{"formula": "BaGdAuTe3", "sg": "Cmcm", "xc": "r2SCAN+rVV10", "band centre from the valence band top (filled shells, Au 5d) [eV]": -4.25, "electrons per atom (filled shells, Te 5s)": 1.8, "band centre from the valence band top (filled shells, Te 5s) [eV]": -11.11, "electrons per atom (filled shells, Te 5p)": 4.8, "band centre from the valence band top (filled shells, Te 5p) [eV]": -2.59}
{"formula": "hexagonal Pd2Rh3La", "sg": "No. 191", "xc": "r²SCAN", "resistivity times mean free path along worst axis [×10⁻¹⁶ Ω m²]": 11.3}
{"formula": "monoclinic Ga2MgSrBaAs4", "sg": "No. 8", "xc": "SevenNet-l3i5 (machine-learned potential)", "volume [Å³/atom]": 25.4}
{"formula": "trigonal Zn4CdS5", "sg": "No. 156", "observed": "Zn4CdS5 (alloy, F-43m): band gap = 3.25 eV (film, 190 nm, optical absorption)", "xc": "G0W0 from r2SCAN", "theoretical band gap by G0W0 [eV]": 2.85}